Calculated properties

tetragonal perovskite barium titanate by PBE => theoretical band-gap energy 1.9 eV; vs measured: band gap 3.3 eV
HfZrSi2O8 (I-4m2) by HSE06@PBE => theoretical band-gap energy 7.0 eV
AlB₂N₃ (No. 119), (001) plane strained biaxially by -1.6% by PBEsol on HSE06 bands + SOC => μn (directional avg., T = 300 K) 483.0 cm2/V·s, μn (∥ strain plane, avg., 300 K) 429.5 cm2/V·s, 300 K electron mobility, perpendicular to the plane of strain 589.9 cm2/V·s, μp at 300 K (isotropic average) 75.26 cm2/V·s, μh (strain-plane average, 300 K) 83.88 cm2/V·s, hole drift mobility perpendicular to the plane of strain (T = 300 K) 58.02 cm2/V·s
intermetallic TiWMoAl (No. 216) by PBEsol => elastic constant C44 99.82 GPa, ν (Hill average) 0.398
CsCl-type cesium bromide by PET-OMAD-S (machine-learned potential) => ν (Hill average) 0.254, aggregate compressional wave velocity VP 2.434 km s⁻¹, aggregate shear-wave velocity VS 1.398 km s⁻¹, ΘD (elastic) 137.4 K; vs measured: Poisson's ratio 0.259 (CsCl structure, 300 K, Hill average of single-crystal constants, ultrasonic pulse), longitudinal speed of sound 2.464 km/s (CsCl structure, polycrystal, derived from elastic constants and density, VRH average), transverse speed of sound 1.393 km/s (CsCl structure, polycrystal, derived from elastic constants and density, VRH average), Debye temperature 145 K (single crystal)
TaP (I41md) by PBEsol => GH 125.3 GPa, Hill Young's modulus EH 315.9 GPa, elastic constant C11 375.3 GPa, elastic constant C12 181.0 GPa, elastic constant C13 144.6 GPa, elastic constant C33 307.3 GPa
chromium silicon telluride (No. 148), freestanding sheet, 2-layer stack by MACE-MPA-0+D3(BJ) (machine-learned potential) => cleavage energy Ecl 0.4 J m-2
zinc-blende gallium arsenide, +3% biaxial (111) strain at constant perpendicular cell length by PBEsol => energy relative to the unstrained structure 20.55 meV atom⁻¹, mean biaxial stress (tension positive) 4.454 GPa
La2Ti4O11 (Cmmm) by r2SCAN+U => mean atomic volume 12 Å³ per atom
Tl₂TeO₆ (No. 149) by r2SCAN => ΔEf -0.9 eV atom⁻¹
AgInI₄ (silver indium iodide) (No. 10), freestanding sheet, thickness 1 layer by MACE-MPA-0+D3(BJ) (machine-learned potential) => cleavage energy Ecl 0.2 J m-2
ZnTe (F-43m), +3% uniaxial strain along [111] by PBEsol on HSE06 bands + SOC => μn (directional avg., T = 300 K) 1353 cm2/V·s, longitudinal electron mobility (parallel to stress, 300 K) 1419 cm2/V·s, electron mobility μe at 300 K averaged over directions normal to the stress axis 1319 cm2/V·s, μp at 300 K (isotropic average) 255.8 cm2/V·s, hole mobility along the stress direction at 300 K 101.4 cm2/V·s, mean hole mobility transverse to the applied stress at 300 K 333.0 cm2/V·s; vs measured: ZnTe (F-43m): hole mobility 0.01 m²/(V s) (300 K, p-type); unstrained ZnTe (F-43m): electron mobility 340 cm²/(V s) (298 K)